Computed values

[r²SCAN (Freysoldt)] Si-doped AlGaN (30% Al, [Si] = 10^19.5 cm⁻³) grown at 900 °C with Δμ(N) = −1 eV: base-10 logarithm of the conduction-band electron density in cm⁻³ = 19.43, thermodynamic supersaturation of the donor impurity = 0.517 eV
[GFN1-xTB (tight binding)] 10H-SiC in P3m1, +2% uniaxial strain along [0001], other dimensions held: CBM effective mass = 0.60 mₑ [measured: unstrained SiC (α, P63mc): electron mass 0.62 m_e (weighted average over directions)]
[DFT (r2SCAN)] BaAg2Bi2 in P4/nmm: ρ = 8.70 g/cm³, formation energy with respect to competing phases = 9 meV/atom, energy of cohesion = 2.94 eV atom⁻¹, DOS(EF) = 0.31 per eV per atom
[DFT-PBE] GaBPSb in P3m1: hole conductivity effective mass (directional harmonic mean) = 0.240 mₑ
[DFT (LDA)] rock-salt CaSe in Fm-3m: polycrystalline P-wave velocity = 5.150 km/s, transverse acoustic velocity vT in polycrystalline form = 3.047 km/s, θD from elastic constants = 346.4 K
[DFT (LDA)] TiSiO₄ (titanium orthosilicate) in Cmmm, +1.5% biaxial strain in the (010) plane: CBM effective mass = 0.79 mₑ
[rev-vdW-DF2] CNNbO₃ in Pc: ρ = 3.08 g/cm³, formation energy with respect to competing phases = 206 meV/atom
[r²SCAN+U] Cs5Co2F12 in P4/m: ρ = 4.42 g/cm³
[DFT-PBEsol] Y₂C (yttrium hypocarbide) in R3̄m, at 4.5 GPa: atomic volume = 20.9 A^3/atom [measured: Y2C (R-3m) at ambient pressure: volume 22.71 Å³/atom (diffraction)]
[MACE-MPA-0 (machine-learned potential)] NbSiZr in P3m1: lowest optical phonon frequency at Γ (imaginary shown as negative) = 128.1 cm^-1
[DFT (r2SCAN)] orthorhombic lanthanum orthotantalate: ρ = 7.76 g/cm³, formation energy with respect to competing phases = -49 meV/atom, energy of cohesion = 7.39 eV atom⁻¹
[PBE+D3(BJ)] Mo₂S₃Te in Cm, ultrathin sheet, 2 layers: cleavage energy Ecl = 0.63 J/m^2
[the learned potential PET-MAD, at its own relaxed structure and not DFT's] Na2TlYO4 in P2/c: volume of the structure optimised with an ML potential alone = 13.37 A^3/atom, formation energy after relaxation with a machine-learned potential only = -2.131 eV atom⁻¹, ML-predicted energy above hull at the ML-relaxed geometry = 18 meV/atom
[LAK] CuY in Pm3̄m: formation energy per atom = -0.22 eV atom⁻¹ [measured: formation enthalpy -39 kJ/mol]
[vdW-DF] cubic BaF2 in Fm-3m, +2.4% uniaxial strain along [001]: atomic volume = 20.6 A^3/atom [measured: unstrained BaF2 (Fm-3m): volume 19.86 Å³/atom (diffraction)]
[DFT (r2SCAN)] AgAu₂Li in P4/mmm: atomic volume = 16.3 A^3/atom
[GW (G0W0 from PBE)] B3 zinc(II) oxide, -1% uniaxial strain along [001]: computed energy gap = 1.79 eV [measured: unstrained ZnO (zinc blende, F-43m): band gap 3.27 eV]
[DFT (r2SCAN)] γ-manganese(IV) oxide in C2/m: atomic volume = 9.6 A^3/atom [measured: volume 9.73 Å³/atom (diffraction)]
[r²SCAN+D3(BJ)] AsGeSe, ultrathin sheet: EA = 3.67 eV
[DFT (r2SCAN)] HfO₄V in I4̄m2: maximum local spin moment = 1.075 μ_B
[DFT (r2SCAN)] Ni3GaAl2 in P6/mmm: magnetization M = 0.00 Bohr magnetons per atom
[DFT (r2SCAN)] LiPt₃ in P6₃/mmc: magnetization M = 0.00 Bohr magnetons per atom
[DFT (r2SCAN)] Cd₂InLi₂ in R3̄m: ρ = 6.06 g/cm³, formation energy with respect to competing phases = 62 meV/atom, DOS(EF) = 0.25 per eV per atom
[r²SCAN, of the electrons alone] BiBr₄Cs in P4/nbm: double refraction = 0.462, refractive index n = 2.220
[DFT (LDA)] CdSc₂Zn in Fm3̄m: transverse acoustic velocity vT in polycrystalline form = 2.629 km/s, θD from elastic constants = 328.9 K, enthalpy of mixing ΔH_mix from the Pm3̄m end members ScZn and ScCd = 27.07 meV/atom
[DFT-PBE] LiH in Fm-3m: bulk modulus = 36 GPa [measured: bulk modulus 35.7 GPa (NaCl structure)]
[DFT (r2SCAN)] Ca₈O₆Sn in Cmmm: formation energy per atom = -2.53 eV atom⁻¹
[DFT (r2SCAN)] C₅Mo₄Re in P6̄m2: magnetization M = 0.00 Bohr magnetons per atom
[PET-OMAD-S+D3(BJ) (machine-learned potential)] GaInSSe in P3m1, ultrathin sheet, 4 layers: cleavage energy Ecl = 0.44 J/m^2
[DFT-PBEsol] GePt₂SiTi₂ in P4̄m2: lowest optical phonon frequency at Γ (imaginary shown as negative) = 113.1 cm^-1
[DFT (r2SCAN)] Ba₄MgO₅ in Cmc2₁: ρ = 5.41 g/cm³, formation energy with respect to competing phases = 71 meV/atom, energy of cohesion = 5.14 eV atom⁻¹
[r²SCAN+D3(BJ)] BiSbTe₃ in P2₁/m, ultrathin sheet, 2 layers: cleavage energy Ecl = 0.32 J/m^2